| Formula | Symmetry | System | Method | Remark | Result |
|---|---|---|---|---|---|
| orthorhombic Cu2Y | Imma | dilute Si impurity | r2SCAN meta-GGA | it replaces Cu; with a chemical potential of -0.25 eV for the replaced atom | heat of solution from its element -1.45 eV |
| monoclinic Cu3In3O8 | P21/c | - | r2SCAN meta-GGA | - | rms displacement at 298 K (O, a) 0.074 Å; rms displacement at 298 K (O, b) 0.079 Å; rms displacement at 298 K (O, c) 0.079 Å |
| rhombohedral BiMg3Rh3 | R-3m | Au-for-Bi substitution, 1 out of 4 | DFT (PBEsol) | - | substitution energy -0.2 eV |
| orthorhombic ClGdO3Se | Pnma | - | an estimate of Ce³⁺'s light (PBEsol ΔSCF and a learned potential's force constants, scaled to measurement) | - | estimated energy of Ce³⁺'s 5d-4f emission 3.54 eV |
| Li2ZnGeS4 | Pna21 | - | r2SCAN meta-GGA | - | electron density of states mass 3.6 m_e; effective density of conduction states at 300 K 1.7e+20 per cm³; distance to the next conduction band 0.00 eV; hole mass 1.4 m_e; hole density of states mass 1.6 m_e; effective density of valence states at 300 K 5.1e+19 per cm³ |
| rhombohedral Cs3LiNp3Se8 | R-3m | - | r²SCAN+rVV10 | - | energy above hull 60 meV/atom; cohesive energy 4.26 eV/atom; density 5.75 g/cm³; formation energy with spin-orbit coupling -1.570 eV/atom |
| rhombohedral HfOZr3 | R3 | - | r²SCAN+rVV10 | - | volume 19 Å³ per atom |
| Ag2SiF8 | C2/m | - | r2SCAN meta-GGA | - | bulk modulus 51 GPa |
| CuInTiS4 | Imma | - | r²SCAN + spin-orbit coupling | The undoped crystal's own electrons and holes change the coefficient by 10 μV/K or more up to 10¹⁹ per cm³ at 300 K, up to 10²⁰ at 600 K and up to 10²¹ at 900 K, and the second set's often at heavier doping and lower temperature too. Those values hang on the gap, and on giving electrons and holes the same relaxation time. r2SCAN can close a real gap. HSE06 gives these bands a gap of 0.58 eV | undoped conductivity over relaxation time (a, 300 K) 2.3 ×10¹⁸ per Ω m s; undoped conductivity over relaxation time (a, 600 K) 5.8 ×10¹⁸ per Ω m s; undoped conductivity over relaxation time (a, 900 K) 11 ×10¹⁸ per Ω m s; undoped conductivity over relaxation time (b, 300 K) 0.43 ×10¹⁸ per Ω m s; undoped conductivity over relaxation time (b, 600 K) 2.1 ×10¹⁸ per Ω m s; undoped conductivity over relaxation time (b, 900 K) 5.2 ×10¹⁸ per Ω m s |
| triclinic Ag3O4PdY | P-1 | - | r2SCAN meta-GGA | - | energy of formation -1.2 eV per atom |
| monoclinic ordered Zn0.25Hg0.75P2 | C2/m | - | rVV10 | - | computed band gap 0.0 eV |
| trigonal Au2BaIn2Sr | P-3m1 | - | r2SCAN meta-GGA | - | interband ε2 (3 eV) 3.1; interband ε2 (5 eV) 5.6 |